tetragonal iron diindium tetrasulfide (FeIn$_{2}$S$_{4}$) (No. 82), under biaxial strain of -0.5% in the (110) plane; vdW-DF2; density of states within about 0.2 eV of the Fermi level 0.522 states/eV per atom; spin polarisation near the Fermi level -99.99 %; largest spin moment on one atom 3.210 μB
RhClI2 (C2/m); rVV10; hole mass (harmonic mean over directions) 1.537 m_e; shear modulus (Hill average) 9.55 GPa; Young's modulus (Hill average) 25.12 GPa; Poisson's ratio (Hill average) 0.315
hexagonal vanadium diboride, applied [0001]–[1$\bar{1}$00] shear of +3%; LDA; density of states within about 0.2 eV of the Fermi level 0.390 states/eV per atom; mean Fermi velocity 5.031 10⁵ m/s; energy relative to the unstrained cell 5.325 meV/atom; shear stress 7.562 GPa
orthorhombic Zr$_{2}$TaRu$_{3}$ (No. 65); r2SCAN; resistivity times mean free path along worst axis 15.4 ×10⁻¹⁶ Ω m²
triclinic Ag$_{9}$Si$_{2}$O$_{8}$(NO$_{3}$) (No. 1); r2SCAN; electrons per atom (filled shells, O 2p) 5.0; band centre from the valence band top (filled shells, O 2p) -3.95 eV
chalcopyrite cadmium silicon diphosphide, germanium atom occupying a silicon lattice site ($\mathrm{Ge_{Si}}$), 1/8 substitution; PBEsol; substitution energy 0.5 eV
hexagonal La$_{6}$AlTe$_{2}$ (No. 189); r2SCAN+rVV10; nearest neighbours (La–Al) 3.10 Å; nearest neighbours (La–Te) 3.32 Å
V-phase Sc$_{2}$AlSi$_{2}$; SG4; formation energy -0.8 eV/atom
orthorhombic La$_{2}$Cu$_{3}$Ge$_{5}$ (No. 72); r2SCAN; states at the Fermi level per eV per atom of its element (La 5d) 0.30; states at the Fermi level per eV per atom of its element (La 4f) 0.12; states at the Fermi level per eV per atom of its element (Cu 3d) 0.10; states at the Fermi level per eV per atom of its element (Ge 4s) 0.058; states at the Fermi level per eV per atom of its element (Ge 4p) 0.29
monoclinic Gd$_{2}$GeO$_{5}$ (No. 15); r2SCAN; formation energy -3.1 eV/atom
trigonal Cu$_{2}$FeF$_{9}$ (No. 164); r2SCAN+U and HSE06; static dielectric constant 7
tetragonal HfTaCoSi$_{2}$ (No. 119); r2SCAN (remark: doubtful); volume 16 Å³/atom
orthorhombic La$_{2}$ZnO$_{4}$ (No. 62), free holes; HSE06 with spin–orbit coupling; Seebeck coefficient at 900 K (doping 1e+18 per cm³) 822 μV/K; Seebeck coefficient at 900 K (doping 1e+19 per cm³) 624 μV/K; Seebeck coefficient at 900 K (doping 1e+20 per cm³) 426 μV/K; Seebeck coefficient at 900 K (doping 1e+21 per cm³) 230 μV/K
Hg3AsI3 (Pm); PBEsol; lowest optical phonon at the zone centre (negative if imaginary) 18.22 cm⁻¹
orthorhombic Ce$_{3}$PdPt$_{2}$InSn$_{2}$ (No. 38); r2SCAN; mean Bader charge (Ce) 1.48 e; mean Bader charge (Pd) -1.03 e; mean Bader charge (Pt) -1.58 e; mean Bader charge (In) 0.02 e; mean Bader charge (Sn) -0.14 e
PdAu2 (I4/mmm); r2SCAN; bulk modulus 164 GPa
Ag2CuMgCl6 (P1); r2SCAN; energy above hull 56 meV/atom; cohesive energy 2.99 eV/atom; density 3.98 g/cm³
trigonal RbCrVCl$_{6}$ (No. 163), under biaxial strain of +0.5% in the (0001) plane; r2SCAN; computed band gap 0.6 eV
tetragonal FeCo$_{2}$Pt$_{2}$Pd$_{3}$ (No. 129), 2/2 superlattice; r2SCAN; density of states within about 0.4 eV of the Fermi level 0.829 states/eV per atom; spin polarisation near the Fermi level -40.77 %; largest spin moment on one atom 3.232 μB
cubic Mn$_{2}$CoGa (No. 216), (111) biaxial strain, ε$_{∥}$ = +2.4%, ε$_{⊥}$ = 0; r2SCAN; lowest optical phonon at the zone centre (negative if imaginary) 140.5 cm⁻¹
rhombohedral Ta$_{5}$W$_{2}$Fe$_{6}$ (No. 166), double counting: fixed, bands: pbesol, kelvin: 600; PBEsol+DMFT at 600 K with a fixed double counting, paramagnetic; paramagnet's gap by DMFT 0.0 eV; mass enhancement by DMFT 1.84; electronic heat capacity coefficient γ by DMFT, per formula unit 122.1 mJ/(mol K²); paramagnet's largest lasting local moment along one axis by DMFT 0.80 μB; largest instantaneous local moment along one axis by DMFT 1.96 μB
Sc2Te5O13 (P-1), at 300 K; r2SCAN+rVV10; lattice thermal conductivity 2.2 W/(m K); isotopically pure lattice thermal conductivity 2.2 W/(m K); lattice thermal conductivity in 100 nm grains 1.7 W/(m K); lattice thermal diffusivity 0.94 mm²/s; isochoric heat capacity 2.31 MJ/(m³ K); heat capacity weighted anharmonic linewidth percent of frequency 2.6
orthorhombic Y$_{3}$ZnC (No. 62); r2SCAN; net magnetic moment 0.0 μB/atom
tetragonal ordered Ba$_{0.875}$Sr$_{0.0625}$Ca$_{0.0625}$ (No. 123); r2SCAN; magnetisation 0.007 T; spin polarisation at Fermi level 28 %
monoclinic LuCrOS$_{2}$ (No. 12); r2SCAN; electrons per atom (filled shells, O 2p) 4.9; band centre from the valence band top (filled shells, O 2p) -4.43 eV; electrons per atom (filled shells, S 3p) 4.7; band centre from the valence band top (filled shells, S 3p) -3.40 eV
NaPu2F7 (R-3m); r2SCAN shifted to the HSE06 gap; refractive index at 589 nm (across c) 1.53; refractive index at 589 nm (along c) 1.57
Ag3MoO3F3 (R3); r2SCAN with spin–orbit coupling; valence spin splitting 82 meV; conduction spin splitting 0.00 meV
NiAgAs2 (P-3m1); r2SCAN; mean Bader charge (Ni) 0.07 e; mean Bader charge (Ag) 0.21 e; mean Bader charge (As) -0.14 e
triclinic zinc metatitanate (ZnTiO$_{3}$) (No. 2), under biaxial strain of +1% in the (001) plane; PBEsol; lowest optical phonon at the zone centre (negative if imaginary) 79.72 cm⁻¹; mean electronic relative permittivity 4.021; long-wavelength refractive index (mean over directions) 2.005
trigonal Sn$_{2}$Pt$_{3}$S$_{3}$Se$_{7}$ (No. 156), neutral platinum monovacancy ($\mathrm{V_{Pt}}$) (site 1 of 3), supercell of 45 atoms; r2SCAN+rVV10; density of states within about 0.4 eV of the Fermi level 0.259 states/eV per atom
PtSb2 (Fm-3m); r2SCAN; computed band gap 0.0 eV; vs observed: PtSb2 (Pa-3): band gap 0.07 eV (295 K)
tetragonal HfSnO$_{4}$ (No. 109), conduction-band electrons; HSE06 with spin–orbit coupling; Seebeck coefficient at 300 K (doping 1e+18 per cm³) -358 μV/K; Seebeck coefficient at 300 K (doping 1e+19 per cm³) -172 μV/K; Seebeck coefficient at 300 K (doping 1e+20 per cm³) -49 μV/K